crystal, symmetry, system, observed, functional, result
Ba2VSe3F2, #62, -, -, r²SCAN, width of the fully spin-polarized energy window below the VBM 0.84 eV; opposite-spin conduction band edge above the CBM 0.76 eV
EuZn2Ge2, #139, -, -, r²SCAN, "plasma energy 3.55 eV; root mean square (RMS) electron velocity on the Fermi surface 5.60 ×10⁵ m/s; ρ_0 × λ 24.8 ×10⁻¹⁶ Ω m²; lowest plasma frequency ω_p 3.41 eV; ω_p,max 3.61 eV; ρ × λ (best axis) 23.6 ×10⁻¹⁶ Ω m²"
U2PtSi2, #12, -, -, r²SCAN, net magnetization 0.0 Bohr magnetons per atom
NaRh2O4, #227, "u: 5.3, double counting: following, bands: r2scan, kelvin: 600", -, "r2SCAN+DMFT at 600 K with U = 5.3 eV, paramagnetic", "charge gap of the paramagnetic DMFT solution 0.0 eV; m*/m_band (DMFT) 1.26; Sommerfeld constant per formula unit calculated within DMFT 28.9 mJ/(mol K²); maximum persistent local moment μ_loc (one Cartesian component, paramagnetic DMFT) 0.23 Bohr magnetons; maximum instantaneous local moment along a single axis (DMFT) 1.19 Bohr magnetons"
gamma-TeO2, P212121, at 600 K, -, r²SCAN, lattice contribution to the thermal conductivity parallel to a 1.5 W m⁻¹ K⁻¹; lattice thermal conductivity along the b axis 1.3 W m⁻¹ K⁻¹; c-axis lattice thermal conductivity 1.4 W m⁻¹ K⁻¹
V4WIr5, #123, -, -, r²SCAN, enthalpy of formation -0.5 eV/atom
Y4AgZn3, #123, -, -, r²SCAN, main component V_zz of the EFG tensor at Ag -1.60 ×10²¹ V/m²; asymmetry parameter η of the Ag EFG tensor 0.00
dimolybdenum boride (101) on a lead selenide (110) substrate, -, -, -, r2SCAN+rVV10, d_min (film–substrate) 2.38 angstrom
TaCo2Al, Fm-3m, +1% biaxial strain in the (001) plane, unstrained TaCo2Al (Fm-3m): ordered moment = 0.75 μB (for Co), PBEsol, density of states within about 0.2 eV of the Fermi energy 0.423 states/eV per atom; Fermi velocity averaged over the Fermi surface 2.888 10⁵ m/s; spin polarization around the Fermi energy 20.12 %; maximum local spin moment 0.977 Bohr magnetons; ΔE vs. the undeformed cell 2.488 meV atom⁻¹; direction-averaged in-plane stress σ_ip (positive for tension) 3.193 GPa
CsTl2NbSe4, I-42m, on the lattice of CsTl2NbS4, -, HSE06, average nearest-neighbor distance 2.725 angstrom; mean first-shell distance at the Se site 2.389 angstrom
La2PtSi, #38, -, -, r²SCAN, wavelength of the dip in reflectivity 410 nm; reflectivity at the bottom of the spectral dip 38 %
LiSc2O3, Cmcm, -, -, r²SCAN, crystallographic density D_x 3.92 g/cm3; ΔE vs. competing phases 24 meV atom⁻¹; E_coh 6.24 eV/atom; DOS at the Fermi level 0.17 per eV per atom
Cu2ZnSiTeSe3, #1, -, -, r2SCAN+rVV10, elastic shear modulus 30 GPa; modulus of elasticity 80 GPa
NdNi2Si2, #139, "(1 0 1) slab, outermost layer half a plane of Nd, subsurface Ni", -, r²SCAN, surface energy σ 1.8 J m-2
L-Mg2NF, -, substitutional vanadium on the Mg site, -, r2SCAN with HSE06 band edges, number of unpaired electrons in the +3 charge state 0.00; number of unpaired electrons in the +2 charge state 1; number of unpaired electrons in the 0 charge state 3
Pb4SSeTe2, #25, -, -, PET-OMAD-S (machine-learned potential), V/N 30 A^3/atom
Nb2V3Si4, P21/c, -, -, r²SCAN, elastic shear modulus 111 GPa; modulus of elasticity 281 GPa; Poisson ratio (ν) 0.27; crystallographic density D_x 5.97 g/cm3; bulk modulus of elasticity 199 GPa; universal elastic anisotropy index 0.14
Sr2MgPd4Sb3, #115, -, -, r²SCAN, Poisson ratio (ν) 0.37; crystallographic density D_x 7.21 g/cm3; bulk modulus of elasticity 79.9 GPa
Ca2MgAsP, #36, -, -, r2SCAN + spin-orbit coupling, valence-band split-off energy 0.15 eV; spin splitting of the valence band 41 meV; spin-splitting parameter α of the valence band 0.60 eV Å; conduction-band spin splitting 0.00 meV
PbAl2Cl8, #15, -, -, r2SCAN shifted to the HSE06 gap + spin-orbit coupling, lowest photon energy with direct absorption coefficient α_dir ≥ 1 μm⁻¹ 4.49 eV; calculated absorption edge offset above E_g 0.03 eV; lowest photon energy with direct absorption coefficient α_dir ≥ 10 μm⁻¹ 4.63 eV; direct contribution to the absorption coefficient at 589 nm 0.00 per μm; ideal solar cell efficiency for a 0.5 μm thick absorber with direct absorption only 0.0 %
MnCO3, P2/c, spins 120° spiral, -, LDA, net magnetization 0.0 Bohr magnetons per atom
GaB2N2P, #119, at 3 GPa, -, M08-HX, calculated VBM–CBM gap 4.5 eV
TiGeSe, #129, -, -, r²SCAN, "selenium 4p band centre (filled states only, Fermi level at zero) -4.15 eV"
Rb3Li2PuF9, #164, -, -, r2SCAN+U, distance to the convex hull 74 meV atom⁻¹; crystallographic density D_x 4.75 g/cm3
Li4PaSe4, C2/m, -, -, r²SCAN, V/N 26 A^3/atom
C18H17BrOTi, #2, -, -, r2SCAN+rVV10, distance to the convex hull 202 meV atom⁻¹; E_coh 5.08 eV/atom; crystallographic density D_x 1.69 g/cm3
Mn2VS4, #139, -, -, r2SCAN+rVV10, crystallographic density D_x 4.00 g/cm3; ΔE vs. competing phases 111 meV atom⁻¹; E_coh 4.44 eV/atom; DOS at the Fermi level 0.25 per eV per atom
Rb2CuVCl6, #164, -, -, r2SCAN+U+rVV10, distance to the convex hull 1 meV atom⁻¹; crystallographic density D_x 3.40 g/cm3
A-site-ordered perovskite YCu3Cr4O12, -, -, -, "r2SCAN, with a whole hole", absorption cross-section at the first O K-edge peak with a full core hole 0.696 Mb
SnGe6C, P3m1, +1.5% uniaxial strain along [0001], -, LDA, density of states within about 0.2 eV of the Fermi energy 0.243 states/eV per atom; ΔE vs. the undeformed cell 2.424 meV atom⁻¹; longitudinal stress in uniaxial tension (+) or compression (−) 2.353 GPa
SrAgBi, P63/mmc, -, -, r2SCAN+rVV10, bulk modulus B_0 44 GPa
Hg3As4O12Br2, P-1, -, -, r2SCAN+rVV10, bulk modulus B_0 87 GPa